rhombohedral Sb in R-3m, No. 166 (-3% (10-10) biaxial strain) was studied in HSE12s, where its volume equals 30.0 Å³/atom. Experimentally, unstrained Sb (R-3m) has a volume of 29.96 Å³/atom (4 K, diffraction).
B6Y in Pm-3m, No. 221 was studied in r²SCAN, where its volume equals 9.8 Å³/atom.
Within r2SCAN+rVV10, P2S6Ti in Fdd2, No. 43 is found to have a volume of 24.8 Å³/atom. In experiments on it, the volume is 24.13 Å³/atom (diffraction).
Within r²SCAN, Co4Nb2Zn3 in C2/m, No. 12 is found to have a volume of 13.2 Å³/atom.
Within LDA, Al2RuZr in F-43m, No. 216 is found to have a volume of 15.3 Å³/atom.
Within MACE-MPA-0 (machine-learned potential), Bi2O6SrTi in R3, No. 146 is found to have a volume of 15.5 Å³/atom.
Ag2P3 in C2/m, No. 12 was studied in r²SCAN, where its volume equals 19.6 Å³/atom.
Within PBEsol, Ag6Al2Re in I4/mmm, No. 139 is found to have a volume of 15.9 Å³/atom.
Within HISS, HfNb2Ta2 in P-1, No. 2 is found to have a volume of 18.9 Å³/atom.
fergusonite LaNbO4 in C2/c was studied in r2SCAN+D4, where its volume equals 13.9 Å³/atom. Experiment gives it a volume of 13.95 Å³/atom (diffraction).
Within HSE06, H6Li2MgZn in R3, No. 146 (at 3 GPa) is found to have a volume of 8.3 Å³/atom.
Within r²SCAN, InLa2Sn in Amm2, No. 38 is found to have a volume of 32.7 Å³/atom.
HfRuCuSi2 in I-4m2 (+0.75% biaxial strain in the (001) plane) was studied in TM, where its volume equals 14.4 Å³/atom.
GeMgMn in P4/nmm, No. 129 was studied in MACE-MPA-0 (machine-learned potential), where its volume equals 16.7 Å³/atom. In the lab, it shows a volume of 17.14 Å³/atom (diffraction).
Within r²SCAN, Ta4Cr3Mn in P4/mmm is found to have a volume of 14.7 Å³/atom.
Al4Ir5Sc in P4/mmm, No. 123 was studied in r²SCAN, where its volume equals 14.1 Å³/atom.
Within r²SCAN, Mo5Ta in Cmmm, No. 65 is found to have a volume of 16.0 Å³/atom.
BiIrO6Rb in P312, No. 149 was studied in PBEsol (remark: doubtful), where its volume equals 17.9 Å³/atom.
IO6SrTl in P312, No. 149 was studied in r²SCAN, where its volume equals 15.3 Å³/atom.
Within PBEsol, CaGa4O7 in C2/c, No. 15 is found to have a volume of 13.6 Å³/atom. As measured, it has a volume of 13.36 Å³/atom (diffraction).
BiC3Ti4 in R-3m, No. 166 was studied in r²SCAN, where its volume equals 13.1 Å³/atom.
C6HfNb3Si2 in P3m1, No. 156 was studied in optB88-vdW, where its volume equals 13.3 Å³/atom.
O4SbSc in Cmmm, No. 65 (-2% (010) biaxial strain) was studied in WC, where its volume equals 11.4 Å³/atom.
AgIn2S4 in Fd-3m was studied in r²SCAN, where its volume equals 22.6 Å³/atom.